First-principles data

| Crystal | Symmetry | System | Functional | Remark | Result | lab value |
|---|---|---|---|---|---|---|
| PdAu2Bi | P4/mmm | - | r²SCAN | - | interband ε2 (3 eV) 16; interband ε2 (5 eV) 6.1 | - |
| Sr$_{3}$Ga$_{3}$Ge$_{2}$SbO$_{14}$ | P321, No. 150 | for T = 600 K | r²SCAN | - | median free path (heat carriers) 3.1 nm; median speed (heat carriers) 2.5 km/s; median lifetime (heat carriers) 1.3 ps | - |
| GdAu | Pm-3m | - | r²SCAN | - | log moment slope with log volume 0.03; hydrostatic bulk modulus 88.9 GPa | - |
| copper(I) tetrabromoaluminate | P-42c, No. 112 | - | r2SCAN+rVV10 | - | volume 27.8 Å³/atom | volume = 29.04 Å³/atom (293 K, diffraction) |
| vanadium dioxyfluoride | C2/c, No. 15 | - | r2SCAN+U+rVV10 | - | calculated least direct gap 2.14 eV | - |
| Bi(IO$_{3}$)$_{3}$ | P2$_{1}$/c, No. 14 | - | r²SCAN | - | mean electron mass 0.79 m_e | - |
| Cd$_{4}$Al$_{2}$AsPN$_{8}$ | Pm, No. 6 | - | mBEEF | - | mean electron mass 0.24 m_e | - |
| ZnIn$_{2}$GeN$_{4}$ | Pc, No. 7 | - | r²SCAN | - | net moment 0.00 μB/atom | - |
| Ru$_{3}$CoAgAl$_{5}$ | Cm, No. 8 | - | PBEsol+DMFT | - | largest lasting moment of a d shell in the paramagnet 1.748 μB; largest instantaneous moment of a d shell 1.945 μB | - |
| NiGa2O4 | Imma | (001) surface | r2SCAN+U | - | adsorption energy of H on an anion 0.28 eV | - |
| scandium rhodium zinc boride (Sc2Rh5ZnB2) | P4/mbm, No. 127 | Cu at infinite dilution | r²SCAN | it replaces Sc; with a chemical potential of -2.9 eV for the replaced atom | heat of solution from its element -0.38 eV | - |
| La$_{2}$PdCu$_{5}$ | Cmcm, No. 63 | - | r²SCAN | - | reflectance (450 nm) 50 %; reflectance (550 nm) 48 %; reflectance (633 nm) 58 %; reflectance (650 nm) 60 % | - |